NaLiHgS₂ (P3m1, trigonal) by DFT-r2SCAN -> cell volume per atom 20.7 Å³/atom
Sc3Ni3GeAs2 (P-62m) by DFT-r2SCAN -> volumetric mass density 6.51 g/cc, energy relative to the most stable decomposition products 13 meV atom⁻¹, E_coh 4.96 eV atom⁻¹, total density of states (TDOS) at EF 0.46 per eV per atom
CdHgZnTe₃ (Cm, monoclinic) by GLLB-SC -> hole eff. mass (directional harmonic avg.) 0.103 m_e
W₂CoNi (Pmmm, orthorhombic) by DFT-PBEsol -> E_f 0.02 eV atom⁻¹
K₃LaSb₂ (I4̄2d, tetragonal) by a learned potential, which relaxed it where DFT didn't -> average atomic volume at the MLIP-relaxed geometry 38.50 Å³/atom, MLIP formation energy of the MLIP-relaxed structure -0.518 eV atom⁻¹, E_hull (ML potential only, no DFT relaxation) 286 meV atom⁻¹
KBaMnO₃ (P2₁/m, monoclinic) by r2SCAN+U -> E_f -2.19 eV atom⁻¹
zinc-blende AlP (F-43m) by DFT-HSE06 -> calculated energy gap 2.31 eV [observed: band gap = 2.45 eV (300 K, indirect)]
NiGeSe (Pca2₁, orthorhombic) by DFT-r2SCAN -> volumetric mass density 7.16 g/cc, E_coh 3.99 eV atom⁻¹, total density of states (TDOS) at EF 0.05 per eV per atom
BaICl (Pnma) by r2SCAN+D3 -> E_f -2.62 eV atom⁻¹
CsAlO2 (Fd-3m), no spin by DFT-PBE -> cell volume per atom 17.3 Å³/atom [observed: CsAlO2 (Fd-3m): volume = 16.60 Å³/atom (diffraction)]
LaPdAuInSn (P4/nmm, tetragonal) by DFT-r2SCAN -> volumetric mass density 9.57 g/cc, energy relative to the most stable decomposition products 6 meV atom⁻¹, E_coh 4.22 eV atom⁻¹, total density of states (TDOS) at EF 0.55 per eV per atom
Li₂Ti(BO₃)₂ (R3̄, rhombohedral) by DFT-HSE06 -> E_f -2.65 eV atom⁻¹
BaMgGe, thin film exposing the (100) face, thickness t ≈ 12 Å by DFT-PBE -> WF 2.94 eV
ordered SrMg₁.₂Hg₀.₈P₂ (C2/m, monoclinic) by DFT-r2SCAN -> electronic dielectric permittivity εel (r2SCAN meta-GGA) 9.07
alpha-Sr2VO4 (I4/mmm) by r2SCAN+U+rVV10 -> largest local moment 0.76 Bohr magnetons, saturation magnetic polarisation Js 0.00 T
Ru₂IrNi (P3m1, trigonal) by DFT-PBEsol -> cell volume per atom 12.9 Å³/atom
CuMnBr₄ (P2/c, monoclinic) by r2SCAN+U+rVV10 -> volumetric mass density 4.75 g/cc, energy relative to the most stable decomposition products 69 meV atom⁻¹, total density of states (TDOS) at EF 0.16 per eV per atom
tellurite (TeO₂), temperature: 300, bands: hse06, carriers: holes, doping: 19 by phonons at Γ and the response to a field (r2SCAN) -> static dielectric constant used in AMSET 14.8, effective polar optical phonon energy 50 meV
TaMo (P4/nmm) by DFT-PBEsol -> room-temperature resistivity 5.2 μΩ·cm
Bi₂ZnTiO₆ (I4mm, tetragonal) by r2SCAN+rVV10 -> magnetization M 0.00 Bohr magnetons per atom
Sr3PbSe2S2 (I4/mmm) by DFT-HSE06 -> magnetization M 0.00 Bohr magnetons per atom
VZn₂ (Fd3̄m, cubic) by DFT-PBE -> volumetric mass density 7.28 g/cc, energy relative to the most stable decomposition products 106 meV atom⁻¹, E_coh 2.48 eV atom⁻¹, total density of states (TDOS) at EF 0.61 per eV per atom
ZnSiSbAs (Cc, monoclinic) by DFT-r2SCAN -> effective mass of electrons 0.23 m_e
HoSiS₃ (R3̄, rhombohedral) by r2SCAN+rVV10 (remark: 4f moments left out) -> magnetization M 0.00 Bohr magnetons per atom
Si₂As₂O (Cmc2₁, orthorhombic) by DFT-PBEsol -> minimum optical phonon frequency ω_min at the Γ point (imaginary modes negative) 68.56 cm⁻¹, average high-frequency dielectric constant 9.211, mean phonon thermal conductivity κph at a temperature of 300 K 12.50 W/mK, directionally averaged lattice thermal conductivity at room temperature without isotope scattering 12.55 W/mK, mean long-wavelength refractive index 3.035
NbWO₅(OH) (P1, triclinic) by DFT-r2SCAN -> magnetization M 0.00 Bohr magnetons per atom
TiHfC2 (P3m1) by SevenNet-l3i5 (machine-learned potential) (remark: without LO-TO splitting) -> maximum zone-center phonon frequency (no LO-TO splitting) 668 cm⁻¹
NiVF₈ (C2/m, monoclinic) by r2SCAN+U -> largest local moment 1.01 Bohr magnetons, saturation magnetic polarisation Js 0.00 T, energy change from FM to the most stable non-FM ordering -1 meV per magnetic atom
Ba₃ZrSb₂O₉ (P3m1, trigonal) by DFT-r2SCAN -> E_f -2.66 eV atom⁻¹
CoAl₅ (P2/m, monoclinic) by EAM (force field) -> bulk modulus 92 GPa
BaAg₂ (Imma, orthorhombic) by DFT-PBEsol -> cell volume per atom 26.7 Å³/atom [observed: volume = 28.16 Å³/atom (diffraction)]
BeZnSe₂ (R3m, rhombohedral), +1.5% (0001) biaxial strain by DFT-PBE -> hole eff. mass (directional harmonic avg.) 0.344 m_e